DFT results

compound, symmetry, theory, remark, result, expt.
Cu2SiO3, #19, DFT (r2SCAN), -, volumetric mass density 3.68 g/cm3; energy above the lowest-energy combination of other phases 149 meV atom⁻¹; atomization energy per atom 5.11 eV/atom, -
Cu3Sc2GaO6, #182, DFT (r2SCAN), -, volumetric mass density 5.10 g/cm3; energy above the lowest-energy combination of other phases 36 meV atom⁻¹; atomization energy per atom 5.51 eV/atom, -
K3Al12O4N10, #111, DFT (r2SCAN), -, volumetric mass density 2.32 g/cm3; energy above the lowest-energy combination of other phases 124 meV atom⁻¹; atomization energy per atom 5.39 eV/atom; D(EF) 0.11 per eV per atom, -
Hf3Ni3AlGeAs, #20, DFT (r2SCAN), -, volumetric mass density 9.85 g/cm3; atomization energy per atom 5.59 eV/atom, -
3R-CuAlO2, -, DFT (r2SCAN), -, volumetric mass density 5.15 g/cm3; energy above the lowest-energy combination of other phases -28 meV atom⁻¹; atomization energy per atom 5.58 eV/atom, density = 5.06 g/cm³ (delafossite)
Ta4NbV3, #47, DFT (r2SCAN), -, volumetric mass density 12.10 g/cm3; energy above the lowest-energy combination of other phases 82 meV atom⁻¹; atomization energy per atom 6.53 eV/atom; D(EF) 1.30 per eV per atom, -
Cu2Ag6Zn3Si2, I-43m, DFT (r2SCAN), -, volumetric mass density 8.69 g/cm3; atomization energy per atom 2.94 eV/atom; D(EF) 0.191 per eV per atom, -
TiTaRhIr, #119, DFT (r2SCAN), -, volumetric mass density 14.2 g/cm3, -
MgAgZnAl2, #107, DFT (r2SCAN), elastically unstable, volumetric mass density 4.60 g/cm3, -
"amorphous AlBSiON (31.6 at.% Al, 5.3 at.% B, 3.6 at.% Si, 53.6 at.% O and 6 at.% N)", -, r2SCAN+rVV10, a learned potential made the glass, gravimetric density 2.993 g/cm3; elastic modulus 147.000 GPa; cation coordination number (mean) 4.388; average nearest-neighbor bond length 1.774 Å; formation energy E_f -2.887 eV/atom, -
Cr3AlB4, #47, DFT (PBEsol), -, volumetric mass density 5.516 g/cm3; mean nearest-neighbour (NN) spacing 1.948 Å; cell length a 2.902 Å; b-axis length 2.919 Å; lattice constant c 8.040 Å; mean radius of the first coordination shell around the chromium site 2.194 Å, "a = 2.96, b = 2.98, c = 8.01 Å (diffraction, on the paper's own axes)"
PtCuGe2, #58, r2SCAN+rVV10, -, volumetric mass density 10.49 g/cm3; energy above the lowest-energy combination of other phases 38 meV atom⁻¹; atomization energy per atom 4.81 eV/atom; D(EF) 0.32 per eV per atom, -